Calculated properties

Al10Mn2La in No. 63; r2SCAN; formation energy from the elements -0.29 eV/atom
rubidium magnesium triiodide in No. 62; r2SCAN+rVV10; formation energy from the elements -1.43 eV/atom
ordered SnSe0.5S0.5 in No. 141; BEEF-vdW; formation energy from the elements -0.46 eV/atom
BiLa6As2P3 in No. 12; r2SCAN+rVV10; formation energy from the elements -1.71 eV/atom
La3Ir0.75Nb0.25O7 in No. 63, random mixed crystal; r2SCAN; formation energy from the elements -3.04 eV/atom
Nb7LiO12 in No. 14; r2SCAN; formation energy from the elements -2.59 eV/atom
Zn6Co in No. 225; r2SCAN; formation energy from the elements -0.01 eV/atom
NpTmCs2Se4 in No. 10; r2SCAN+rVV10; formation energy from the elements -1.91 eV/atom
Al2AuZr in No. 123; RPA@r2SCAN; formation energy from the elements -0.57 eV/atom
In6Rh5La7Ge3 in No. 174; r2SCAN; formation energy from the elements -0.86 eV/atom
MgGa7 in Fm-3m; r2SCAN; formation energy from the elements 0.05 eV/atom
Al2C3 in No. 12; RPA@r2SCAN; formation energy from the elements 0.56 eV/atom
Al3Pt2 in No. 164; HSE06; formation energy from the elements -1.16 eV/atom [experimental value: formation enthalpy = -475 kJ/mol (quoted from the de Boer and Pretorius compilations)]
Pd6Ca5P6 in No. 51; r2SCAN; formation energy from the elements -1.08 eV/atom
half-Heusler CdLiSb; LDA; formation energy from the elements -0.39 eV/atom
YBiO3 in R3c; r2SCAN; formation energy from the elements -2.53 eV/atom
AgNi4Pt5 in No. 123; r2SCAN+rVV10 (remark: doubtful: it includes the strain energy of another functional's geometry); formation energy from the elements -0.11 eV/atom
SrAgAu in C2/m; r2SCAN; formation energy from the elements -0.57 eV/atom
La5Si3 in No. 140; LAK; formation energy from the elements -0.58 eV/atom
NaAlS2 in P-3m1; LDA; formation energy from the elements -1.33 eV/atom
Zr2ULa3N6 in No. 12; r2SCAN; formation energy from the elements -1.73 eV/atom
InTlNa2I4 in No. 10; PBEsol; formation energy from the elements -1.02 eV/atom
Ti3Ni in Cmcm; r2SCAN; formation energy from the elements -0.14 eV/atom
Y3Fe5O12 garnet; rVV10; formation energy from the elements -2.36 eV/atom [experimental value: formation enthalpy = -4980 kJ/mol (cubic garnet, powder, 298 K, oxide melt drop solution calorimetry)]